First-principles data

According to PET-OMAD-S+D3(BJ) (machine-learned potential), Cl3F in Cmc21, orthorhombic has a lowest optical phonon at the zone centre (negative if imaginary) of 39.68 cm⁻¹.

At the DFT-PBE level, stannite-type copper cobalt tin sulfide shows a volume of 19.7 Å³ per atom. In the lab, Cu2CoSnS4 (I-42m) shows a volume of 19.63 Å³/atom (diffraction).

At the DFT-r2SCAN level, Pd6AuAl2 in C2/m shows an interband ε2 (0.5 eV) of 66, an interband ε2 (0.75 eV) of 37, an interband ε2 (1 eV) of 31, an interband ε2 (1.25 eV) of 25, an interband ε2 (1.5 eV) of 24 and an interband ε2 (2 eV) of 18.

According to r2SCAN+rVV10, KTe2F9 in P-1, triclinic has an elastic constant (C44) of 14.3 GPa, an elastic constant (C55) of 12.7 GPa, an elastic constant (C66) of 14.2 GPa, an elastic constant (C14) of 3.6 GPa, an elastic constant (C15) of 3.8 GPa and an elastic constant (C16) of -1.4 GPa.

At the DFT-r2SCAN level, Sr4ScTi3O12 in Im-3m shows a states at the Fermi level of 0.28 per eV per atom.

At the DFT-r2SCAN level, Ti3Mo2Ge3C8 in P3m1, trigonal (lattice fixed to that of Ti3Mo2Si3C8) shows a mean distance to the nearest neighbour of 1.967 Å and a mean distance from the Ge site to its 4 nearest neighbours of 1.956 Å.

According to r2SCAN with HSE06 band edges, F substituting for O in InSiO3 in P-31m, trigonal has a unpaired electrons (charge +1) of 0.00, a unpaired electrons (charge 0) of 1 and a unpaired electrons (charge -1) of 0.00.

According to r2SCAN+rVV10, As2Se3(010) with a Ti3AlN(100) overlayer (remark: this method failed a lab check: work of separation) has a work of separation of 2.53 J/m².

According to r2SCAN+rVV10, Co3Pt2Fe3 in R-3m has a density of states within about 0.2 eV of the Fermi level of 0.656 states/eV per atom, a spin polarisation near the Fermi level of -57.59 % and a largest spin moment on one atom of 3.176 μB.

At the DFT-r2SCAN level, Y2ScAu6 in C2/m shows a permittivity at 633 nm (ε1) of -0.44 and a permittivity at 633 nm (ε2) of 16.

At the r2SCAN+rVV10 with HSE06 band edges level, Fe substituting for Sn in 2H-tin disulfide in P-3m1, trigonal (optimal growth conditions for forming the defect) (remark: further charges may be stable) shows a formation energy with Fermi level at valence band top (charge +4) of -0.20 eV, a formation energy with Fermi level at valence band top (charge +3) of 0.25 eV, a formation energy with Fermi level at valence band top (charge +2) of 0.46 eV, a formation energy with Fermi level at valence band top (charge +1) of 0.67 eV, a formation energy with Fermi level at valence band top (charge 0) of 1.22 eV and a formation energy with Fermi level at valence band top (charge -1) of 2.57 eV.

At the DFT-r2SCAN level, Ti4AuZnN2 in P-6m2, hexagonal shows a mean Bader charge (Ti) of 1.50 e, a mean Bader charge (Au) of -1.19 e, a mean Bader charge (Zn) of -0.95 e and a mean Bader charge (N) of -1.92 e.

At the r2SCAN shifted to the HSE06 gap level, La2Mg3SiP6 in Pnma, orthorhombic shows a computed onset above band gap of 0.04 eV, an onset of direct absorption at 10 per μm of 2.50 eV, a direct absorption at 589 nm of 8.4 per μm and an efficiency of an ideal solar cell 0.5 μm thick by direct absorption of 19.4 %.

At the DFT-HSE06 level, an interstitial Ni atom in wurtzite aluminum nitride in P63mc, hexagonal shows a transition level above valence band (+2/+1) of 1.89 eV, a transition level below conduction band (+2/+1) of 3.71 eV, a transition level above valence band (+1/0) of 3.00 eV and a transition level below conduction band (+1/0) of 2.60 eV.

According to r2SCAN+rVV10, HgSbAs in R3m has a bulk modulus of 19 GPa.

At the DFT-r2SCAN level, shandite Co3In2S2 shows a net moment of 0.00 μB per atom.